Computed values

Li3Lu3Si2C (space group P-62m) was studied in DFT (r2SCAN), where its formation energy per atom equals -0.42 eV atom⁻¹.
Within PBEsol with the coupling to phonons, tetragonal HfCdBi (space group P4/nmm) is found to have a Sommerfeld coefficient of 3.61 mJ/(mol K²).
Ni3Sn (space group P63/mmc) was studied in DFT (LDA), where its V/N equals 12.1 Å³/atom. When it is measured, the volume is 12.89 Å³/atom (diffraction).
Cs2Fe2O3Se (space group Pnc2) was studied in DFT (r2SCAN), where its formation energy per atom equals -1.58 eV atom⁻¹.